cubic Sr₃AsBr₃ [Pm3̄m] was studied in optB88-vdW, where its theoretical Eg equals 1.7 eV. Within r2SCAN, monoclinic AlZn₂Ni [P2/m] is found to have a theoretical Eg of 0.0 eV. Within r²SCAN+D3(BJ)-ATM, a nanosheet of orthorhombic TaTe₅ [Cmcm] (1-layer slab) is found to have a theoretical Eg of 0.0 eV. Within HSE06, RbSi3As3 [Pbam] is found to have a theoretical Eg of 1.9 eV. Within HSE06, TiTe3O8 [Ia-3] is found to have a theoretical Eg of 4.2 eV. cubic IrRuZrSc [F4̄3m] was studied in revTPSS, where its theoretical Eg equals 0.0 eV. Mg3Zn3S2Se4 [Cm] was studied in HSE06, where its theoretical Eg equals 3.1 eV. Within sX-LDA, 1T-tin disulfide (sheared by +1.5% between the [0001] and [112̄0] axes) is found to have a theoretical Eg of 1.9 eV. Measurements on SnS2 (P-3m1) find a band gap of 2.1 eV (n-type). CaZrIr4Si4 [P4/mmm] was studied in r2SCAN, where its theoretical Eg equals 0.0 eV. Within HSE06, the (100) facet of orthorhombic PdTi martensite (9.1 Å thick) is found to have a theoretical Eg of 0.0 eV. Within HSE06, monoclinic Ga₂InTe₃ [C2/m] is found to have a theoretical Eg of 1.6 eV. Within PBEsol, tetragonal BaCuSF (barium copper sulfur fluoride) [P4/nmm] is found to have a theoretical Eg of 1.5 eV. Measurements on it find a band gap of 3.2 eV (optical measurement). Within r²SCAN+U+rVV10, Fe2InBr8 [Cm] is found to have a theoretical Eg of 1.1 eV. Within M08-HX, orthorhombic ordered MgSb₀.₅As₁.₅ [Cmc2₁] is found to have a theoretical Eg of 3.1 eV. Within r2SCAN, hexagonal Ni₃Fe₅Y₂B₂ [P6mm] is found to have a theoretical Eg of 0.0 eV. Within evGW0@r²SCAN, orthorhombic BiTaLi₆O₈ [Fmm2] (uniaxially strained by -3% along [010]) is found to have a theoretical Eg of 4.9 eV.